formula  space group  experiment  method  tensile modulus (isotropic) [GPa]  aggregate Poisson's ratio  C11 [GPa]  C12 [GPa]  C13 [GPa]
cubic SrF2  Fm-3m  Young's modulus = 90 GPa (cubic, 293 K, polycrystal average from single-crystal data), Poisson's ratio = 0.29 (cubic, polycrystal, 293 K), C11 = 123.5 GPa (fluorite, single crystal, 300 K, ultrasonic), C12 = 44.6 GPa (at room temperature, on a single crystal)  LAK  99.9  0.289  132  52.2  52.2